DFT results

r2SCAN gives Nb4AuIn (space group #65) an imaginary part of the interband dielectric function at 3 eV of 20 and an imaginary part of the interband dielectric function at 5 eV of 12.
r²SCAN+rVV10 gives Rb4OBr2 (space group #139) an elastic shear modulus of 7.3 GPa, an E of 19.2 GPa, a Poisson's ratio of 0.31, a density ρ of 3.47 g/cm3, a hydrostatic bulk modulus of 17.2 GPa and a universal anisotropy index A^U of 2.5.
HSE06 predicts that Ni2SiO4 (space group Fd-3m) (at 5 GPa) has a harmonic mean of the directional hole effective masses of 1.147 m_e and a largest on-site spin moment of 1.708 Bohr magnetons. In experiments on Ni2SiO4 (Pnma), the ordered moment is 2.08 μB (for Ni, the larger of two sites' moments, at 2 K, by neutron diffraction, on a powder).
PBEsol predicts that SrCa2O3 (space group Immm) has a calculated band-gap energy of 2.83 eV.
r²SCAN+rVV10 shifted to the HSE06 gap predicts that Fr2Ga2As2Se (space group #12) has a calculated absorption threshold measured from the band-gap energy of 0.49 eV, an absorption threshold for vertical transitions at α = 10 μm⁻¹ of 2.28 eV, an absorption coefficient at 589 nm from direct transitions of 4.2 per μm and an ideal PCE at 0.5 μm absorber thickness (direct transitions only) of 20.2 %.
r²SCAN shifted to the HSE06 gap + SOC gives Ba3Bi(BO3)3 (space group R-3) a n(0) of 1.89, an electronic contribution to the dielectric constant of 3.58, an index of refraction n for 589 nm light of 1.94, a long-wavelength birefringence of 0.038, a birefringence value (Δn) at λ = 589 nm of 0.047 and an Abbe value of 26.
r2SCAN predicts that Fe2NiPt3 (space group #123) has a d ln M/d ln V of 0.47 and a hydrostatic bulk modulus of 222 GPa.
r2SCAN predicts that YPtZn (space group #62) has a main component V_zz of the EFG tensor at Y of 4.24 ×10²¹ V/m², an Y-site field-gradient asymmetry parameter of 0.03, a main component V_zz of the EFG tensor at Zn of -3.31 ×10²¹ V/m², a Zn-site field-gradient asymmetry parameter of 0.38, a size of the Zn NMR quadrupolar coupling C_Q of 9.77 MHz and a highest NQR transition frequency for Zn of 2.86 MHz.
r2SCAN predicts that La6Mg23 (space group Fm-3m) has an unscreened plasma energy of the conduction electrons of 1.99 eV, a ħω of the lowest plasmon of 10.52 eV, a localised surface plasmon Q factor (−ε_1/ε_2) for 633 nm light of 0.81, a solar absorptance α_s (opaque) of 31 %, a visible light transmission (VLT) through a 10 nm film of 27 % and a ⟨ε_2^inter⟩ (800–2500 nm) of 56.
HSE06 + SOC predicts that holes in Lu3NbO7 (space group P-1) has a thermopower S with 1e+18 carriers/cm³ at 300 K of 639 μV K⁻¹, a thermopower S with 1e+19 carriers/cm³ at 300 K of 442 μV K⁻¹, a thermopower S with 1e+20 carriers/cm³ at 300 K of 253 μV K⁻¹ and a thermopower S with 1e+21 carriers/cm³ at 300 K of 97 μV K⁻¹.
DD-RSH-CAM predicts that a H substitutional on O (H_O) in Si2ON2 (disilicon dinitride oxide) (space group #36) (remark: further charges may be stable) has a 300 K emission peak width (FWHM) for capture of a VBM hole by the 0 charge state of 0.72 eV.
r²SCAN+rVV10 gives the cubic Cr (100)/tetragonal Ba2CaWO6 (001) interface (remark: this method failed a lab check: work of separation) a work of separation of 2.60 J/m².